Computed values

MnFeB2 (Amm2)
functional: r²SCAN+DMFT at 600 K with a fixed double counting
spectral weight on magnetic ions normalised to the total at the poorer edge of the DMFT energy gap, assigned 0 if there is no gap or a broad band sets it: 0.00 %
average long-lived magnetic moment of the Fe atoms from DMFT: 0.97 Bohr magnetons

ScGaAl2N4 (P3m1), under an applied pressure of 6 GPa
functional: GGA-PBEsol
remark: without LO-TO splitting
maximum zone-center phonon frequency (no LO-TO splitting): 785 cm-1

monoclinic gadolinium tantalate (001) covered by tetragonal molybdenum dioxide (101)
functional: r²SCAN+rVV10
remark: this method failed a lab check: work of separation
interface separation energy: 2.17 J m-2

Sr2AgMg (Amm2)
functional: GGA-PBEsol
density of electronic states g(E) within roughly 0.2 eV on either side of the Fermi level: 0.728 states/eV per atom
average Fermi velocity: 4.272 10⁵ m/s
G_VRH: 9.81 GPa
Young's modulus (Voigt–Reuss–Hill average): 25.92 GPa
Drude plasma energy ħω_p averaged over directions: 3.721 eV
ρ_0λ averaged over transport directions: 19.88 10⁻¹⁶ Ω m²

SrIr3Ge7 (R-3c)
functional: r²SCAN
450 nm reflectance: 48 %
550 nm reflectance: 48 %
633 nm reflectance: 49 %
650 nm reflectance: 48 %

r-BS, hydrogen interstitial (H_{i}), at the allowed chemical potentials that minimize its formation energy
functional: r²SCAN+rVV10 with HSE06 band edges
defect formation energy at the valence band maximum (q = +1): 1.45 eV
defect formation energy at the valence band maximum (q = 0): 3.02 eV
defect formation energy at the valence band maximum (q = -1): 4.75 eV

chalcopyrite BeSiN2, native nitrogen interstitial (N_{i})
functional: DD-RSH-CAM
remark: further charges may be stable
(0/-) acceptor level above the valence band: 4.40 eV
(0/-) acceptor level below the conduction band: 1.41 eV

HoCu2Ge2 (I4/mmm)
functional: r²SCAN+rVV10
largest principal value of the plasma frequency tensor: 4.96 eV
plasma frequency spread Δω_p (max − min): 0.63 eV

C10H22PPt (P-1)
functional: r²SCAN+rVV10
Pt 5d PDOS per atom integrated over occupied states: 8.8
DOS-weighted average of E − E_VBM over occupied Pt 5d states: -1.85 eV
C 2p PDOS per atom integrated over occupied states: 3.3
DOS-weighted average of E − E_VBM over occupied C 2p states: -4.98 eV
P 3p PDOS per atom integrated over occupied states: 3.2
DOS-weighted average of E − E_VBM over occupied P 3p states: -3.17 eV

ordered Cs0.5K0.5C (Pnma)
functional: r²SCAN shifted to the HSE06 gap
direct absorption onset at α = 1 μm⁻¹: 5.01 eV
calculated absorption edge offset above E_g: 0.27 eV
direct absorption onset at α = 10 μm⁻¹: 5.52 eV
589 nm absorption coefficient due to k-conserving transitions: 0.00 per μm
ideal solar cell efficiency η (thickness L = 0.5 μm, direct absorption): 0.0 %

HgTe (Pnma)
functional: r²SCAN+rVV10
elastic shear modulus: 9.1 GPa
elastic modulus: 24.0 GPa
Poisson's ratio ν: 0.32
volumetric mass density: 8.27 g cm⁻³
bulk modulus B: 20.2 GPa
universal anisotropy: 2.1
experimental value: HgTe (F-43m): shear modulus = 14.7 GPa, Young's modulus = 39.4 GPa (290 K, Hill average from single-crystal stiffnesses), Poisson's ratio = 0.344 (isotropic average of measured elastic constants), density = 8.17 g/cm³; HgTe (zincblende, F-43m): bulk modulus = 42.3 GPa

Zr2Ga (I4/mcm)
functional: GGA-PBEsol
remark: without LO-TO splitting
maximum zone-center phonon frequency (no LO-TO splitting): 236 cm-1

MnPd9Cu2 (P4/mmm)
functional: r²SCAN
incompressibility: 172 GPa

HfZrNi2Au2Al2 (P3m1), periodic 1/1 multilayer
functional: r²SCAN-L
density of electronic states g(E) within roughly 0.4 eV on either side of the Fermi level: 0.472 states/eV per atom

LaAgMgFeO6 (Pc)
functional: r²SCAN+U
calculated band gap: 0.51 eV

PdCu (R-3m)
functional: r²SCAN
ΔE_f: -0.09 eV per atom
experimental value: PdCu (Pm-3m): formation enthalpy = -25.3 kJ/mol